Task: estimate the r²SCAN+U result for Bi2CoO6Sn (P21/c, no. 14).
Answer: bulk modulus B_0 154 GPa

Task: estimate the r²SCAN+rVV10 result for anti-La2O3-type Mg3Sb2.
Answer: bulk modulus B_0 47 GPa
When Mg3Sb2 (P-3m1) is measured, the bulk modulus is 36.4 GPa (resonant ultrasound spectroscopy).